DFT results

orthorhombic GaHg2CsSe4(001) slab (I222), slab thickness = 4.6 Å by r2SCAN meta-GGA => surface IP 5.68 eV
hexagonal Al3CuLa3Ge2 (P-62m) by r2SCAN meta-GGA => heat of formation -0.66 eV atom⁻¹
cubic Cr4MgCuSe8 (F-43m), at T = 600 K by r2SCAN meta-GGA => cutoff frequency for 50% of the phonon heat transport in 100 nm grains 51 cm-1, cutoff frequency for 90% of the phonon heat transport in 100 nm grains 107 cm-1
tetragonal MoO2(001) on Zr3GeO8(001) by r2SCAN+rVV10 (remark: this method failed a lab check: work of separation) => work of interfacial separation 2.86 J/m²
Mg3PtBi (P21/m) by r2SCAN meta-GGA => shear modulus 17.1 GPa, Young's modulus of elasticity 46.0 GPa, Poisson ratio 0.34, mass density 6.99 g/cm3, inverse volume compressibility 47.4 GPa, universal anisotropy index A^U 1.5
monoclinic PdTa2S6 (C2/m), n-type carriers by HSE06 + spin-orbit coupling => thermopower S with 1e+18 carriers/cm³ at room temperature -585 μV K⁻¹, thermopower S with 1e+19 carriers/cm³ at room temperature -410 μV K⁻¹, thermopower S with 1e+20 carriers/cm³ at room temperature -212 μV K⁻¹, thermopower S with 1e+21 carriers/cm³ at room temperature -38 μV K⁻¹
orthorhombic Y2SiO5 (Pnma) by r2SCAN meta-GGA => bulk modulus 161 GPa; vs measured: Y2SiO5 (C2/c): bulk modulus 108 GPa (polycrystal, impulse excitation)
Heusler AlMnPd2(111) slab, top layer half a layer of Pd, then Mn and, on the other side, top layer half a layer of Pd, then Al by r2SCAN meta-GGA => averaged surface energy E_surf 1.67 J/m², mean surface stress (f_xx + f_yy)/2 (tension positive) 1.8 N/m